- Pd5Te7 in C2/m: r2SCAN, from the optical spectrum free-carrier plasma energy 3.34 eV
- Tb4PdGa12 in #229: r2SCAN, from the optical spectrum free-carrier plasma energy 3.66 eV
- HoRhGe2 in #71: r2SCAN, from the optical spectrum free-carrier plasma energy 3.31 eV
- Y7Cu2P3S5 in #156: r2SCAN, from the optical spectrum free-carrier plasma energy 3.35 eV
- In8Se in I4/mmm: r2SCAN, from the optical spectrum free-carrier plasma energy 5.85 eV
- InSn4Sb7 in #156: r2SCAN+rVV10, from the optical spectrum free-carrier plasma energy 1.66 eV
- MnP-type NiSi in Pnma: r2SCAN, from the optical spectrum free-carrier plasma energy 5.41 eV; vs lab value: plasma energy 3.8 eV (Drude fit to optical constants)
- LiHg2 in #180: r2SCAN, from the optical spectrum free-carrier plasma energy 5.17 eV
- γ'-MoC in #194: r2SCAN+rVV10, from the optical spectrum free-carrier plasma energy 5.43 eV
- Sr3ZnGa in #63: r2SCAN+rVV10, from the optical spectrum free-carrier plasma energy 2.69 eV